First-principles data

When Ba3AlN3 (space group P63/m) is calculated with r2SCAN, harmonic, the lowest Γ-point optical phonon frequency (r2SCAN, negative if imaginary) is 61 cm⁻¹, the r2SCAN maximum zone-center phonon frequency without the nonanalytic correction is 699 cm⁻¹, the lowest r2SCAN vibrational frequency among modes that double the unit cell (negative for an imaginary mode) is 31 cm⁻¹, the r2SCAN imaginary soft-mode frequency (most negative value, 0 if none) is 0 cm⁻¹, the phonon cutoff frequency from r2SCAN is 730 cm⁻¹ and the first moment of the normalized r2SCAN phonon density of states is 253 cm⁻¹.
When Ga4Au4Ba (space group I4/m) (element: Ba) is calculated with r2SCAN, harmonic, the lowest Γ-point optical phonon frequency (r2SCAN, negative if imaginary) is 28 cm⁻¹, the r2SCAN maximum zone-center phonon frequency without the nonanalytic correction is 218 cm⁻¹, the lowest r2SCAN vibrational frequency among modes that double the unit cell (negative for an imaginary mode) is 13 cm⁻¹, the r2SCAN imaginary soft-mode frequency (most negative value, 0 if none) is 0 cm⁻¹, the phonon cutoff frequency from r2SCAN is 222 cm⁻¹ and the first moment of the normalized r2SCAN phonon density of states is 108 cm⁻¹.
When FeSi (cubic B20, P213) is measured, the highest zone-centre phonon is 454 cm⁻¹ (single crystal, 4 K, far-infrared reflectivity). When FeSi (space group Pm-3m) is calculated with r2SCAN, harmonic, the lowest Γ-point optical phonon frequency (r2SCAN, negative if imaginary) is 335 cm⁻¹, the r2SCAN maximum zone-center phonon frequency without the nonanalytic correction is 335 cm⁻¹, the lowest r2SCAN vibrational frequency among modes that double the unit cell (negative for an imaginary mode) is 197 cm⁻¹, the r2SCAN imaginary soft-mode frequency (most negative value, 0 if none) is 0 cm⁻¹, the phonon cutoff frequency from r2SCAN is 514 cm⁻¹ and the first moment of the normalized r2SCAN phonon density of states is 313 cm⁻¹.